DFT results

r²SCAN run on Zr2Zn3In3 (Pmmm, orthorhombic) finished: bulk modulus = 99 GPa
r2SCAN + SOC run on Ba4Bi2O (I4/mmm, tetragonal) (remark: The undoped crystal's own electrons and holes change the coefficient by 10 μV/K or more up to 10¹⁸ per cm³ at 600 K and up to 10¹⁹ at 900 K, and the second set's often at heavier doping and lower temperature too. Those values hang on the gap, and on giving electrons and holes the same relaxation time. r2SCAN usually makes a gap too narrow. HSE06 gives these bands a gap of 0.48 eV) finished: intrinsic conductivity normalised by the relaxation time τ at room temperature = 0.0010 ×10¹⁸ per Ω m s, intrinsic conductivity normalised by the relaxation time τ at 600 K = 0.087 ×10¹⁸ per Ω m s, intrinsic conductivity normalised by the relaxation time τ at 900 K = 0.48 ×10¹⁸ per Ω m s
r2SCAN + SOC run on K3Ca2TaO6 (C2/m) finished: spin splitting of the valence band = 0.00 meV, linear spin-splitting coefficient for holes = 0.00 eV Å, CB spin splitting = 0.00 meV, conduction-band spin-splitting coefficient α = 0.00 eV Å
r²SCAN run on ScCoGe (Pnma) finished: ⟨V_Bader⟩(Sc) = 10.9 Å³, ⟨V_Bader⟩(Co) = 15.3 Å³, ⟨V_Bader⟩(Ge) = 20.0 Å³
r²SCAN run on Zr2Ti5Co2Pd (P4/mbm, tetragonal) finished: n(Pd 4d) per atom summed over filled states = 9.2, Pd 4d-band center vs. E_F (occupied states) = -4.10 eV
GGA-PBEsol run on MgAgS2O6 (C2/m, monoclinic) finished: N(E) within ~0.4 eV of E_F = 0.252 states/eV per atom, largest normal-mode wavenumber at the simulation cell's Brillouin-zone center = 1089 1/cm
r²SCAN run on L10 CoPt (P4/mmm), +2.25% shear strain between [100] and [001] finished: magnetic moment per atom = 1.22 μB/atom; vs observed: unstrained CoPt (P4/mmm): net moment = 1.2 μB/atom
HSE run on anatase TiO2 (I41/amd, tetragonal), (Mg_Ti–Vac_O) defect complex (remark: Mg_Ti–v_O(+2) is lower with its parts further apart; the host may rearrange around Mg_Ti–v_O(+2)) finished: metastable trap level E_t − E_v (2+/+) = 1.22 eV, metastable trap depth E_c − E_t (2+/+) = 2.43 eV